Computed values

r2SCAN run on Ir₂Y₅O₁₂ (C2/m) finished: vib. entropy (50 K) = 23 J/(mol K), vib. entropy (100 K) = 89 J/(mol K), vib. entropy (200 K) = 243 J/(mol K), vib. entropy (298 K) = 378 J/(mol K), vib. entropy (600 K) = 669 J/(mol K), vib. entropy (1000 K) = 901 J/(mol K)
PBEsol+DMFT run on DyCo2Ge2 (I4/mmm), (100) surface, 3.9 Å film finished: electronic specific heat coefficient = 15.305 mJ/(mol K²)
PET-OMAD-S (machine-learned potential) run on 4H-silicon carbide (SiC) (P6₃mc), relaxed from P63mc finished: third-law entropy at 298.15 K = 17.394 J/(mol K) [observed: SiC (6-layer polytype, P63mc): standard entropy = 16.5 J/(mol K) (298.15 K, evaluated compilation)]
r2SCAN run on Ga₂Au₂HfBa (P6̄m2) finished: E_hull = 0.0 meV/atom, energy of cohesion = 4.16 eV/atom, DOS at E_F = 0.53 per eV per atom, bare linear specific-heat coefficient γ_b = 7.56 mJ/(mol K²), theoretical density = 10.3 g cm⁻³, SOC-corrected formation energy = -0.697 eV/atom
r2SCAN run on tetragonal tungsten disilicide (WSi2) finished: mean atomic volume V_at (T = 300 K) = 13.52 Å³ per atom, density at 300 K = 9.83 g cm⁻³, static-lattice bulk modulus = 232 GPa, B(0 K) = 229 GPa, B(300 K) = 226 GPa, constant-pressure heat capacity at 300 K = 64.5 J/(mol K) [observed: volume = 13.48 Å³/atom (diffraction), density = 9870 kg/m³ (C11b), bulk modulus = 222 GPa, heat capacity = 64.27 J/(mol K) (298.15 K)]
PET-OMAD-S (machine-learned potential) run on ScInO₃ (P6₃/mmc) finished: softest optical mode frequency at q = 0 (negative if unstable) = 69.93 cm⁻¹, linear CTE α_avg (300 K) = 5.857 ppm/K, linear thermal expansion coefficient perpendicular to the c axis at 300 K = 5.152 ppm/K, linear thermal expansion coefficient parallel to the c axis at 300 K = 7.269 ppm/K, mean Gruneisen parameter ⟨γ⟩ (300 K) = 1.080, C_P(T = 300 K) = 99.15 J/(mol K)
r2SCAN run on AlPd₄Y₂Si₃ (P4̄m2) finished: E_hull = 32 meV/atom, energy of cohesion = 5.18 eV/atom, DOS at E_F = 0.47 per eV per atom, bare linear specific-heat coefficient γ_b = 11.1 mJ/(mol K²), theoretical density = 6.85 g cm⁻³
r2SCAN run on Ir₂NiMg₃ (Cmmm) finished: E_hull = 81 meV/atom, energy of cohesion = 4.27 eV/atom, DOS at E_F = 0.37 per eV per atom, bare linear specific-heat coefficient γ_b = 5.22 mJ/(mol K²), theoretical density = 9.86 g cm⁻³, SOC-corrected formation energy = -0.243 eV/atom
PET-MAD, harmonic, at constant volume, on a structure that the potential relaxed and DFT didn't run on Sr2Y2O5 (Pbam) finished: harmonic heat capacity at 298 K by a learned potential = 190.8 J/(mol K)
r2SCAN run on GaCdPS (R3m) finished: isochoric heat capacity C_V at T = 50 K = 26.8 J/(mol K), isochoric heat capacity C_V at T = 100 K = 52.0 J/(mol K), isochoric heat capacity C_V at T = 200 K = 80.4 J/(mol K), isochoric heat capacity C_V at T = 298 K = 90.0 J/(mol K), isochoric heat capacity C_V at T = 600 K = 97.2 J/(mol K), isochoric heat capacity C_V at T = 1000 K = 98.8 J/(mol K)
r2SCAN run on NiSi₂P₃ (Imm2) finished: vib. entropy (50 K) = 6.6 J/(mol K), vib. entropy (100 K) = 28.8 J/(mol K), vib. entropy (200 K) = 79.8 J/(mol K), vib. entropy (298 K) = 124.2 J/(mol K), vib. entropy (600 K) = 217.8 J/(mol K), vib. entropy (1000 K) = 291.6 J/(mol K)
PBEsol+DMFT at 600 K with a fixed double counting run on dimolybdenum carbide (Mo₂C) (Pbcn) finished: magnetic-ion character at the poorer band edge in DMFT, set to 0 if gapless or if a wide band determines the gap = 0.00 %, electronic heat capacity coefficient by DMFT = 4.2 mJ/(mol K²) [observed: Sommerfeld coefficient = 6.81 mJ/(mol K²) (alpha-Mo2C, orthorhombic, polycrystal, nominal composition Mo0.65C0.35, calorimetry)]